DFT results

Cs2Cu3PdF12 (R-3m) by r2SCAN shifted to the HSE06 gap -> direct optical absorption onset E_onset at 1 μm⁻¹ 3.01 eV, calculated E_onset − Eg 0.02 eV, direct optical absorption onset E_onset at 10 μm⁻¹ 3.10 eV, α_dir(589 nm) 0.00 per μm, ideal solar cell efficiency for a 0.5 μm thick absorber with direct absorption only 4.5 %
ordered MgTe0.75Se0.25 (Pmm2, #25) by Boltzmann equation in r2SCAN+rVV10 -> Wigner coherence term as a fraction of the total lattice thermal conductivity at 300 K (r2SCAN, Boltzmann transport) 0.77 %, κL,max/κL,min at 300 K (r2SCAN, BTE) 1.16, minimum principal component of κph(300 K) from the BTE at the r²SCAN level 9.43 W/(m K), mean fractional phonon linewidth at T = 300 K from r²SCAN Boltzmann transport calculations 0.82 %, average κ_lat (r2SCAN+vdW, 300 K) 9.95 W/(m K)
HgCd2Se2S (Cmc2_1, #36) by HSE06 -> calculated direct band gap 1.20 eV
TiCo4Ge6 (I-42m) by r²SCAN -> colour parameter L* 74, CIE 1976 a* coordinate 0.00, b* coordinate in CIELAB colour space 0.00, colour coordinate C* (CIELAB) 0.00
orthorhombic BaNi2P4 by HSE06+SOC -> undoped conductivity σ along lattice vector c divided by scattering time τ at 300 K 180 ×10¹⁸ per Ω m s, undoped conductivity σ along lattice vector c divided by scattering time τ at 600 K 190 ×10¹⁸ per Ω m s, undoped conductivity σ along lattice vector c divided by scattering time τ at 900 K 190 ×10¹⁸ per Ω m s
TlHgIBr2 (P21/m) by r2SCAN+rVV10 -> energy above the hull (EAH) 35 meV per atom, crystal binding energy relative to isolated atoms 2.13 eV per atom, crystal density 6.49 g/cm^3, formation energy per atom including spin-orbit coupling -0.586 eV per atom
Zn3WN4 (Pmn21), interstitial N by DD-RSH-CAM (remark: further charges may be stable) -> charge-state transition level (+3/+2) referenced to the VBM 0.50 eV, charge-state transition level (+3/+2) under the CBM 3.71 eV, charge-state transition level (+2/+1) referenced to the VBM 0.66 eV, charge-state transition level (+2/+1) under the CBM 3.55 eV, charge-state transition level (+1/0) referenced to the VBM 1.65 eV, charge-state transition level (+1/0) under the CBM 2.56 eV
Na3InV2O8 (C2/m) by r2SCAN shifted to the HSE06 gap -> refractive index at 589 nm for light polarized along b 1.89, n at 589 nm along the indicatrix axis 41° from the crystallographic c axis 1.90, n(589 nm) at 42° from the a axis 1.94
C5H5NO3SZn (P2_1/c, #14) by r2SCAN+rVV10 -> ΔHf -0.46 eV per atom
Na8As2Se (C2/m) by r2SCAN+rVV10 -> vibrational free energy F_vib at T = 50 K 25 meV per atom, vibrational free energy F_vib at T = 100 K 20 meV per atom, vibrational free energy F_vib at T = 200 K -4 meV per atom, vibrational free energy F_vib at T = 298 K -38 meV per atom, vibrational free energy F_vib at T = 600 K -188 meV per atom, vibrational free energy F_vib at T = 1000 K -446 meV per atom
4H-InN (P63mc), (11-20) surface by r²SCAN -> surface ionisation energy 5.39 eV
Pd14AuSb (Amm2, #38) by r²SCAN -> net spin moment 0.16 μB per atom
IrRh3Al12 (Imm2, #44), [100], [001] shear strain component = +5.4% by BEEF-vdW -> density of states within about 0.4 eV of the Fermi energy 0.223 states/eV per atom, E_strained − E_unstrained 4.645 meV per atom, shear stress 1.919 GPa
pentavanadium octasulfide (C2/m, #12) by r²SCAN (remark: the magnetic order is undecided) -> maximum local magnetic moment 1.57 μB, saturation magnetic polarisation Js 0.06 T, absolute value of the spin polarization at EF 4 % [lab value: ordered moment 1.5 μB (for V, neutron diffraction)]
YAg2SbS4 (P2/m), holes by r2SCAN+SOC (remark: The undoped crystal's own electrons and holes change the coefficient by 10 μV/K or more up to 10¹⁸ per cm³ at 600 K and up to 10¹⁹ at 900 K, and the second set's often at heavier doping and lower temperature too. Those values hang on the gap, and on giving electrons and holes the same relaxation time. r2SCAN usually makes a gap too narrow. HSE06 gives these bands a gap of 0.79 eV) -> thermoelectric power at 600 K and a carrier density of 1e+18 cm⁻³ 471 μV K⁻¹, thermoelectric power at 600 K and a carrier density of 1e+19 cm⁻³ 357 μV K⁻¹, thermoelectric power at 600 K and a carrier density of 1e+20 cm⁻³ 208 μV K⁻¹, thermoelectric power at 600 K and a carrier density of 1e+21 cm⁻³ 82 μV K⁻¹
scheelite SrWO4 (I41/a), +0.75% uniaxial strain along [110] by r²SCAN -> c-axis length 11.91 Å, crystal density 6.311 g/cm^3, nearest-neighbor distance averaged over all atoms 1.918 Å, distance from tungsten to the closest atom in its first coordination shell 1.785 Å, longest center-to-vertex distance in the W coordination polyhedron 1.787 Å, strain averaged over the two transverse directions -0.220 % [lab value: unstrained SrWO4 (scheelite, I41/a): a = 5.408, c = 11.932 Å; unstrained SrWO4 (tetragonal, I41/a): density 6.372 g/cm³ (X-ray)]